Simulation summary

Ag4Mg5Rh (P4/mmm, No. 123) by r2SCAN -> E_hull 4 meV per atom, E_coh per atom 2.82 eV per atom, DOS at EF 0.30 per eV per atom, γ_bare 7.2 mJ/(mol K²), crystal density 6.29 g/cc
β-molybdenum diboride (MoB2) (R-3m, No. 166) by PBEsol+DMFT -> Sommerfeld coefficient 2.382 mJ/(mol K²) [observed: MoB2 (phase not stated): Sommerfeld coefficient = 3.39 mJ/(mol K²)]
La2AuGa3 (Fmmm) by r2SCAN -> E_hull 37 meV per atom, E_coh per atom 4.13 eV per atom, DOS at EF 0.66 per eV per atom, γ_bare 9.30 mJ/(mol K²), crystal density 7.87 g/cc, formation energy with SOC -0.838 eV per atom
Ca2Ge4MgZn3 (P-4m2, No. 115) by r2SCAN -> E_hull 28 meV per atom, E_coh per atom 2.99 eV per atom, DOS at EF 0.20 per eV per atom, γ_bare 4.8 mJ/(mol K²), crystal density 4.95 g/cc
ScSi (scandium monosilicide) (Cmcm, No. 63) by r2SCAN -> E_hull 36 meV per atom, E_coh per atom 5.18 eV per atom, DOS at EF 0.49 per eV per atom, γ_bare 2.32 mJ/(mol K²), crystal density 3.35 g/cc [observed: ScSi (CrB type, Cmcm): density = 3.36 g/cm³]
Al3RhSi2Zr3 (P-62m, No. 189) by r2SCAN -> E_hull 73 meV per atom, E_coh per atom 5.57 eV per atom, DOS at EF 0.58 per eV per atom, γ_bare 12.24 mJ/(mol K²), crystal density 5.64 g/cc
Rb2HfF6 (rubidium hexafluorohafnate) (P-3m1, No. 164) by r2SCAN -> vibrational entropy at 50 K 50.4 J/(mol K), vibrational entropy at 100 K 125.1 J/(mol K), vibrational entropy at 200 K 234.0 J/(mol K), vibrational entropy at 298 K 309.6 J/(mol K), vibrational entropy at 600 K 456.3 J/(mol K), vibrational entropy at 1000 K 567.9 J/(mol K)
GdRhSi (Pnma, No. 62) by r2SCAN -> E_hull 16 meV per atom, E_coh per atom 5.74 eV per atom, DOS at EF 0.46 per eV per atom, γ_bare 3.24 mJ/(mol K²), crystal density 8.75 g/cc
BaNiGe3 (Cmcm) by r2SCAN -> E_hull 43 meV per atom, E_coh per atom 4.11 eV per atom, DOS at EF 0.42 per eV per atom, γ_bare 4.90 mJ/(mol K²), crystal density 6.71 g/cc
Ti6Sn2O (P-3m1) by r2SCAN -> E_hull 0.0 meV per atom, E_coh per atom 5.11 eV per atom, DOS at EF 0.75 per eV per atom, γ_bare 15.84 mJ/(mol K²), crystal density 6.20 g/cc, formation energy with SOC -0.943 eV per atom
CoSbZn (Pnma, No. 62) by r2SCAN -> E_hull 110 meV per atom, E_coh per atom 2.91 eV per atom, DOS at EF 0.60 per eV per atom, γ_bare 4.26 mJ/(mol K²), crystal density 8.21 g/cc, formation energy with SOC 0.011 eV per atom
Ga2Ru (Fddd, No. 70) by r2SCAN -> lowest Γ-point phonon frequency excluding acoustic modes (imaginary reported as negative) 77.56 1/cm, αV/3 (300 K) 10.12 ppm/°C, macroscopic Grüneisen parameter at 300 K 1.954, molar heat capacity at constant pressure and 300 K 71.16 J/(mol K), entropy (298.15 K) 91.23 J/(mol K) [observed: heat capacity = 72.15 J/(mol K) (polycrystal, 300 K, laser flash)]
Ca3Cu2Ge2 (Pbcm, No. 57) by r2SCAN -> E_hull 25 meV per atom, E_coh per atom 3.62 eV per atom, DOS at EF 0.09 per eV per atom, γ_bare 1.40 mJ/(mol K²), crystal density 4.38 g/cc
PdPt6Sb2 (Immm, No. 71) by r2SCAN -> E_hull 115 meV per atom, E_coh per atom 4.95 eV per atom, DOS at EF 0.56 per eV per atom, γ_bare 11.79 mJ/(mol K²), crystal density 16.11 g/cc, formation energy with SOC -0.104 eV per atom
GaInMg5 (P4/mmm, No. 123) by r2SCAN -> E_hull 49 meV per atom, E_coh per atom 2.05 eV per atom, DOS at EF 0.30 per eV per atom, γ_bare 4.97 mJ/(mol K²), crystal density 3.24 g/cc
Ni6Se2Si (I4mm, No. 107) by r2SCAN -> E_hull 52 meV per atom, E_coh per atom 4.51 eV per atom, DOS at EF 0.43 per eV per atom, γ_bare 9.18 mJ/(mol K²), crystal density 7.77 g/cc
Ca2Ir5Si2Sn (P4/mbm, No. 127) by r2SCAN -> E_hull 85 meV per atom, E_coh per atom 5.92 eV per atom, DOS at EF 0.24 per eV per atom, γ_bare 5.5 mJ/(mol K²), crystal density 12.17 g/cc, formation energy with SOC -0.654 eV per atom
GdPd2Si2 (I4/mmm) by r2SCAN -> vibrational entropy at 50 K 17.0 J/(mol K), vibrational entropy at 100 K 55.0 J/(mol K), vibrational entropy at 200 K 118.0 J/(mol K), vibrational entropy at 298 K 162.0 J/(mol K), vibrational entropy at 600 K 245.0 J/(mol K), vibrational entropy at 1000 K 308.0 J/(mol K)
BaCoO8S2 (P-1, No. 2) by r2SCAN+U -> constant-volume heat capacity at 50 K 48 J/(mol K), constant-volume heat capacity at 100 K 101 J/(mol K), constant-volume heat capacity at 200 K 161 J/(mol K), constant-volume heat capacity at 298 K 199 J/(mol K), constant-volume heat capacity at 600 K 258 J/(mol K), constant-volume heat capacity at 1000 K 282 J/(mol K)
Co4Ga3Mg (R-3m, No. 166) by r2SCAN -> E_hull 46 meV per atom, E_coh per atom 3.77 eV per atom, DOS at EF 0.30 per eV per atom, γ_bare 5.60 mJ/(mol K²), crystal density 8.05 g/cc
cubic perovskite BaMoO3 (Pm-3m, No. 221) by PBEsol+DMFT -> Sommerfeld coefficient 7.275 mJ/(mol K²)
Ag2Ca4Zn (R-3m, No. 166) by r2SCAN -> E_hull 69 meV per atom, E_coh per atom 2.42 eV per atom, DOS at EF 0.94 per eV per atom, γ_bare 15.47 mJ/(mol K²), crystal density 3.73 g/cc
Ca2Cu2Au (C2/m) by r2SCAN -> E_hull 82 meV per atom, E_coh per atom 3.43 eV per atom, DOS at EF 0.42 per eV per atom, γ_bare 4.95 mJ/(mol K²), crystal density 6.20 g/cc, formation energy with SOC -0.356 eV per atom
PbPd6Sc (P4/mmm, No. 123) by r2SCAN -> E_hull 0.0 meV per atom, E_coh per atom 4.53 eV per atom, DOS at EF 0.29 per eV per atom, γ_bare 5.52 mJ/(mol K²), crystal density 11.35 g/cc, formation energy with SOC -0.582 eV per atom
CaO6PbTi2 (Amm2, No. 38) by r2SCAN -> lowest Γ-point phonon frequency excluding acoustic modes (imaginary reported as negative) 79.71 1/cm, molar heat capacity at constant pressure and 300 K 196.1 J/(mol K), entropy (298.15 K) 210.3 J/(mol K)
KHgAs (P63/mmc) by r2SCAN+rVV10 -> E_hull 0.0 meV per atom, E_coh per atom 2.02 eV per atom, DOS at EF 0.03 per eV per atom, γ_bare 0.24 mJ/(mol K²), crystal density 6.01 g/cc, formation energy with SOC -0.474 eV per atom
CrB-type tantalum monoboride (TaB) by r2SCAN -> heat capacity per unit mass at 300 K 0.197 J g⁻¹ K⁻¹, electronic heat capacity 0.2 J/(mol K)
CoIr (R-3m, No. 166), (10-11)-oriented surface, 6.8 Å thick film by PBEsol+DMFT -> Sommerfeld coefficient 24.08 mJ/(mol K²)
As3CaFe4 (Pnma, No. 62) by r2SCAN -> E_hull 5 meV per atom, E_coh per atom 4.06 eV per atom, DOS at EF 0.49 per eV per atom, γ_bare 9.28 mJ/(mol K²), crystal density 6.11 g/cc
Y3Zr2TaN6 (C2/m) by r2SCAN -> E_hull 45 meV per atom, E_coh per atom 6.86 eV per atom, DOS at EF 0.27 per eV per atom, γ_bare 7.6 mJ/(mol K²), crystal density 7.73 g/cc, formation energy with SOC -1.825 eV per atom
a-Ge13Te25Se62 by r2SCAN+rVV10 (remark: a learned potential made the glass) -> vibrational entropy (300 K) 5.36 k_B per atom, ZPVE 23.8 meV per atom
Au2SnSb (R-3m) by r2SCAN -> E_hull 34 meV per atom, E_coh per atom 3.22 eV per atom, DOS at EF 0.44 per eV per atom, γ_bare 4.12 mJ/(mol K²), crystal density 11.41 g/cc, formation energy with SOC -0.053 eV per atom